formula, symmetry, measured, theory, volume [Å³/atom]
cubic caesium calcium chloride, -, -, r2SCAN+rVV10, 31.0
RuO2, P42/mnm, volume = 10.46 Å³/atom (diffraction), DFT (r2SCAN), 10.4
monoclinic LiRbTeO₄, P2₁/m, -, r2SCAN+rVV10, 14.9
cubic titanium(II) fluoride, Fm3̄m, volume = 11.42 Å³/atom (diffraction), DFT (r2SCAN), 11.3
hexagonal carborundum, P6̄m2, SiC (R3m): volume = 10.36 Å³/atom (diffraction), DFT (r2SCAN), 11.0
hexagonal rhodium aluminide, P6₃/mmc, -, DFT (r2SCAN), 13.9
hexagonal SnIrLu, P6̄2m, -, r2SCAN+rVV10, 20.0
trigonal SnNa₆As, P321, -, DFT (r2SCAN), 27.7
monoclinic NdLiS₂, Pm, -, DFT (r2SCAN), 22.8
Pb2InNbO6, Cm, -, hybrid DFT (HSE06), 14.4
monoclinic ThRb₂O₃, C2/m, -, hybrid DFT (HSE06), 20.3
Co5N8, F-43m, -, DFT (PBEsol), 9.5